Computed values

## rhombohedral EuBiB<sub>2</sub>O<sub>6</sub> [R-3]
the Hubbard-I limit (on PBEsol, with multiplets scaled to measurement) results
valence state of the f-block ion (Hubbard-I limit): 3
valence-band-to-f charge-transfer energy in the Hubbard-I approximation: 2.4 eV

## hexagonal TmCsS<sub>2</sub> [P6<sub>3</sub>/mmc]
the Hubbard-I limit (on PBEsol, with multiplets scaled to measurement) results
valence state of the f-block ion (Hubbard-I limit): 3
valence-band-to-f charge-transfer energy in the Hubbard-I approximation: 3.5 eV

## orthorhombic Sc<sub>2</sub>YCeO<sub>6</sub> [Pmn2<sub>1</sub>]
the Hubbard-I limit (on PBEsol, with multiplets scaled to measurement) results
valence state of the f-block ion (Hubbard-I limit): 3
valence-band-to-f charge-transfer energy in the Hubbard-I approximation: 6.9 eV

## tetragonal EuOI [P4/nmm]
the Hubbard-I limit (on PBEsol, with multiplets scaled to measurement) results
valence state of the f-block ion (Hubbard-I limit): 3
valence-band-to-f charge-transfer energy in the Hubbard-I approximation: 2.6 eV